First-principles data

formula & space group & system & measured & method & remark & atomic volume [Å³ per atom] \\
\hline
monoclinic Ag2CO3 & - & - & volume = 12.57 Å³/atom (diffraction) & LDA & - & 11.6 \\
ScW5 & Cmmm & - & - & HSE03+SOC & - & 16.4 \\
Zn4SSe3 & #156 & - & - & PBEsol & - & 21.6 \\
Au4Ba7P & #8 & - & - & r2SCAN & - & 40.2 \\
WMoAl2 & Pmmm & - & - & optB88-vdW & - & 15.7 \\
Pt3MnLa2As4 & #115 & NM calculation & - & r2SCAN & - & 19.1 \\
CoSb3 skutterudite & - & - & volume = 23.69 Å³/atom (diffraction) & PBEsol & - & 22.7 \\
CuAu-type IrNb & - & +1% [001] uniaxial strain & unstrained IrNb (P4/mmm): volume = 15.66 Å³/atom (diffraction) & PBEsol & - & 15.6 \\
MgMnTi3O8 & Pmn21 & - & - & r2SCAN+U & - & 11.7 \\
CdNaSi & #129 & - & - & r2SCAN & - & 22.9 \\
cubic perovskite ZrBaO3 & - & - & volume = 14.73 Å³/atom (diffraction) & BLYP & - & 15.6 \\
Au2SnSb & P63/mmc & - & - & r2SCAN & - & 23.2 \\
TaLaON2 & #69 & - & - & r2SCAN & - & 13.1 \\
HfInZn & P4/nmm & - & - & r2SCAN & - & 20.9 \\
Co2WNb2Ti & #107 & biaxially strained by +1.5% in the (001) plane & - & r2SCAN & - & 15.0 \\
Mg4CoPd2Ag & R-3m & - & - & PBEsol & not the ground state & 15.5 \\